Crystal & Space group & Functional & Mean atomic volume [Å³ per atom] & expt. \\
\hline
Th5Ge4As & Immm & r2SCAN & 28 & - \\
In2S3 & Cc & MACE-MPA-0 (machine-learned potential) & 27 & In2S3 (R-3c): volume 21.83 Å³/atom (diffraction) \\
CaNiCuSi & R3m & r2SCAN & 17 & - \\
BAl3N2As2 & Cm & r2SCAN & 14 & - \\
Sc2IrSi & Amm2 & r2SCAN & 19 & - \\
CoPd2PtTe6 & R-3 & r2SCAN+rVV10 & 23 & - \\
LiCeYS4 & Imma & r2SCAN+rVV10 & 25 & - \\
CuZn2WO6 & P1 & r2SCAN+U & 11 & - \\
Zn3PrBi2 & P-3m1 & PBEsol & 22 & - \\
K3TaSe2S2 & Fmm2 & r2SCAN+rVV10 & 30 & - \\
BaLaSmCuO5 & Cmmm & r2SCAN+U & 15 & - \\
C16H16ClNO4 & Cc & r2SCAN+rVV10 & 10 & - \\